Calculated properties

crystal  symmetry  system  theory  remark  result  measured
MgCdZn3O5  Imm2, no. 44  -  PBEsol0  -  calculated band gap 2.84 eV  -
Y5NbRu6  Immm, no. 71  -  DFT (r2SCAN)  -  elastic constant (C44) 47.1 GPa; elastic constant (C55) 83.0 GPa; elastic constant (C66) 45.2 GPa  -
ZnO  Fm-3m, no. 225  temperature: 300  Boltzmann equation in PET-MAD, on a structure that the potential relaxed and DFT didn't  -  share of the lattice thermal conductivity that is tunnelling between modes at 300 K by the Boltzmann equation in a learned potential 4.22 %; share of the heat-carrying phonons' scattering that is by four-phonon collisions at 300 K by the Boltzmann equation in a learned potential 14.5 %; free path beyond which half of the heat is carried at 300 K by the Boltzmann equation in a learned potential 22.8 nm; lattice thermal conductivity along a at 300 K by the Boltzmann equation in a learned potential 10.97 W/(m K); lattice thermal conductivity along b at 300 K by the Boltzmann equation in a learned potential 10.97 W/(m K); lattice thermal conductivity along c at 300 K by the Boltzmann equation in a learned potential 10.97 W/(m K)  ZnO (P63mc): thermal conductivity = 55 W/(m K) (along c, 295 K, time-domain thermoreflectance); ZnO (wurtzite, P63mc): thermal conductivity = 60 W/(m K) (in the basal plane)
CuRh2O4  Fd-3m  Se substituting for O, 1 in 16  hybrid DFT (HSE06)  doubtful: the cell isn't fully relaxed  density of states within about 0.4 eV of the Fermi level 0.012 states/eV per atom; net spin moment of the cell 4 μB; largest spin moment on one atom 0.714 μB  -
OsSiS  Pmn21, no. 31  (112) facet  DFT (r2SCAN)  may be polar  surface energy 1.65 J/m²  -
LiMnNiGe  F-43m, no. 216  -  DFT (r2SCAN)  -  interband ε2 (3 eV) 15; interband ε2 (5 eV) 12  -
Sc2Mn4Si5  Ibam, no. 72  -  DFT (r2SCAN)  -  electrons per atom (filled shells, Sc 3d) 2.1; band centre from the Fermi level (filled shells, Sc 3d) -2.54 eV; electrons per atom (filled shells, Mn 3d) 5.9; band centre from the Fermi level (filled shells, Mn 3d) -2.47 eV; electrons per atom (filled shells, Si 3p) 3.1; band centre from the Fermi level (filled shells, Si 3p) -3.91 eV  -
TiB2 (0001)/Ti (0001) interface, lattice match 2  -  -  r2SCAN+rVV10  -  work of separation 9.46 J/m²; shortest distance across 2.34 Å; contact potential 1.65 eV  -
Pt5NiCu6  Immm, no. 71  (001) facet, 5.7 Å slab  PBEsol+DMFT  -  largest lasting moment of a d shell in the paramagnet 0.727 μB; largest instantaneous moment of a d shell 1.038 μB  -
Pb(001) on MoN(10−10) (δ-MoN structure)  -  -  r2SCAN+rVV10  -  work of separation 0.90 J/m²; work of adhesion (at most twice the metal's surface energy) 0.90 J/m²; contact angle 21 degrees; spacing 2.18 Å  -
Sr13Pt2  P-1  -  DFT (r2SCAN)  -  elastic constant (C45) 0.8 GPa; elastic constant (C46) -1.5 GPa; elastic constant (C56) 0.6 GPa  -
Ba2Ge5Si3O18  P-6  -  DFT (r2SCAN)  -  electronic permittivity by r2SCAN 2.95  -
ordered inverse spinel Mn2TiO4  -  u: 6.6, double counting: following, bands: pbesol, kelvin: 600  PBEsol+DMFT at 600 K with U = 6.6 eV  -  magnetic ions' share of the states at the poorer edge of the gap by DMFT, taken as 0 if there is no gap or a wide band sets it 2 %  -
YAu2Ga2  I4/mmm, no. 139  -  DFT (r2SCAN)  -  interband ε2 (3 eV) 13; interband ε2 (5 eV) 6.0  -
Sr3Ti2VO9  C2/m  (110) surface, ending in half a plane of O over SrVO, from the bulk band edges  hybrid DFT (HSE06)  -  surface electron affinity 4.23 eV  -
GaTeSiAs  -  sheet  DFT (LDA)  doubtful  electron affinity 4.36 eV  -
SrEr2S4  Pnma, no. 62  (100) facet  DFT (r2SCAN)  4f levels left out  surface ionization energy 5.10 eV  -
RhAl3  Pmmn, no. 59  -  MS-B86bl  -  density of states within about 0.2 eV of the Fermi level 0.116 states/eV per atom  -
Ba4Cu5Ag  Amm2, no. 38  -  DFT (r2SCAN)  -  formation energy -0.03 eV per atom  -
C19H24N4O3  P1, no. 1  -  hybrid DFT (HSE06)  -  calculated least direct gap 4.10 eV; calculated band gap with spin-orbit coupling 3.97 eV  -
Ni2MoWGe4Si4  C222, no. 21  -  DFT (LDA)  -  density of states within about 0.4 eV of the Fermi level 0.688 states/eV per atom  -
LaCuAlGe2  I-4m2, no. 119  -  DFT (r2SCAN)  -  calculated band gap 0.00 eV  -
Mn2CoPt2Cu3  Amm2, no. 38  -  PBEsol+DMFT  -  largest lasting moment of a d shell in the paramagnet 3.864 μB; largest instantaneous moment of a d shell 3.968 μB  -
Cs3MnCl7  P4/mbm, no. 127  -  r2SCAN+U+rVV10  -  mean Bader basin volume (Cs) 37.6 Å³; mean Bader basin volume (Mn) 8.3 Å³; mean Bader basin volume (Cl) 31.2 Å³  -